According to r²SCAN, Pd2Au8In (C2/m) has a calculated E_gap with SO coupling of 0.00 eV.
According to r²SCAN, YAgAuSi2 (I-4m2, no. 119) has a calculated E_gap with SO coupling of 0.00 eV.
At the r²SCAN level, Sr2Pt3InGa4 (P-4m2, no. 115) shows a calculated E_gap with SO coupling of 0.00 eV.
At the r²SCAN level, Ag5BiS5 (C2/m, no. 12) shows a calculated E_gap with SO coupling of 0.00 eV.
According to HSE, LaSbTe (I4/mmm, no. 139) has a calculated E_gap with SO coupling of 0.00 eV.
Experiment gives Au2Bi (Fd-3m) a band gap of 0 eV (a metal, no gap). At the r²SCAN level, maldonite (Au2Bi) shows a calculated E_gap with SO coupling of 0.00 eV.
At the r2SCAN+rVV10 level, In2Pa2S5 (Cmce, no. 64) shows a calculated E_gap with SO coupling of 0.00 eV.
At the r²SCAN level, Th6RuSn2 (P-62m, no. 189) shows a calculated E_gap with SO coupling of 0.00 eV.
According to HSE, GeSb4Se4 (P-3m1, no. 164) has a calculated E_gap with SO coupling of 0.20 eV.
According to HSE, a random alloy of Ga0.633B0.367N (P63mc) (remark: The cell didn't keep the structure that is given, since its atoms lie 0.28 Å (rms) from their sites, so its values are those of a distorted form) has a calculated E_gap with SO coupling of 3.94 eV.
According to r²SCAN, Ti3NbPt12 (P4/mmm, no. 123) has a calculated E_gap with SO coupling of 0.00 eV.
When undoped Cd0.5Zn0.5Se (alloy, F-43m) is measured, the band gap is 2.1 eV (experimental value quoted from Adachi's 2009 compilation). At the HSE level, a random alloy of Cd0.5Zn0.5Se (P63mc) shows a calculated E_gap with SO coupling of 1.83 eV and a calculated band gap bowing parameter of 0.43 eV.